DFT results

When La2O2(O2) (C2/m) (evaluated at temperature T = 600 K) is calculated with DFT-r2SCAN, the percentage ratio of third-order to harmonic forces under classical thermal sampling is 26, the 100 × τ_4ph⁻¹/τ_total⁻¹ for heat-carrying modes is 9 and the percentage of lattice thermal conductivity from wave-like tunnelling is 7.

We ran DFT-r2SCAN on Ni6AsP (Amm2) and found that its P 3p PDOS per atom integrated over occupied states is 3.8 and its occupied P 3p band center relative to the Fermi level is -5.96 eV.

We ran DFT-HSE06 on the V_La defect in La3CuSiSe7 (P6_3) (remark: further charges may be stable) and found that its (+1/-2) transition level above the valence band is 0.60 eV, its (+1/-2) transition level below the conduction band is 1.68 eV, its (-2/-3) triple acceptor level above the valence band is 0.99 eV and its (-2/-3) triple acceptor level below the conduction band is 1.28 eV.

We ran r2SCAN+rVV10 on ZnTiN2 (Pna21) and found that its shear modulus μ is 60 GPa and its Young modulus is 161 GPa.

We ran DFT-HSE06 on YNbO4 (yttrium niobium oxide) (F-43m) and found that its calculated minimum vertical band gap is 6.141 eV, its G_Hill is 10.07 GPa, its VRH Young's modulus is 28.80 GPa, its elastic constant C11 is 77.93 GPa, its elastic constant C12 is 64.78 GPa and its elastic constant C44 is 13.39 GPa. In the lab, YNbO4 (C2/c) shows a band gap of 4.1 eV (powder, absorption edge and luminescence excitation).

We ran DFT-r2SCAN on Ti3AlB4 (Pmmm) and found that its average imaginary part of the interband relative permittivity (800–2500 nm) is 33.

When C3H20Cl2N2O5Pt (P-1) (2 GPa) is calculated with HSE06+D3(BJ), the calculated band gap Eg is 3.77 eV.

When the (S_P + S_P) complex in cubic GaP is calculated with DFT-HSE06, the metastable (+2/+1) double donor level above the valence band is 1.91 eV and the metastable (+2/+1) double donor level below the conduction band is 0.33 eV.